cubic CaLaAgGa in F-43m, No. 216 by r2SCAN -> E_f -0.46 eV atom⁻¹
monoclinic K3TlTh2S6 in C2/m, No. 12 by r2SCAN+rVV10 -> electron effective mass for density of states calculations 1.8 m_0, CB effective density of states at 300 K 6.1e+19 cm⁻³, spacing of the two lowest CBs 0.33 eV, valence-band hole effective mass 1.5 m_0, valence band DOS mass 1.7 m_0, effective valence band density of states (300 K) 5.7e+19 cm⁻³
AgC5N6H3 in P21/c, +1.2% uniaxial strain along [001] by r2SCAN -> b 12.48 angstrom, c 14.67 angstrom, ρ 2.616 g/cc, mean nearest-neighbour (NN) spacing 1.293 angstrom, shortest bond length from H to its first coordination sphere 1.082 angstrom, first-shell H bond distance (max.) 1.085 angstrom; vs experiment: AgC5N6H3 (P21/c): a = 3.546, b = 12.373, c = 14.679 Å (single crystal, single-crystal X-ray diffraction, on the paper's own axes)
SrErInBr6 in P-31c by HSE06 (remark: 4f levels left out) -> theoretical band gap 3.89 eV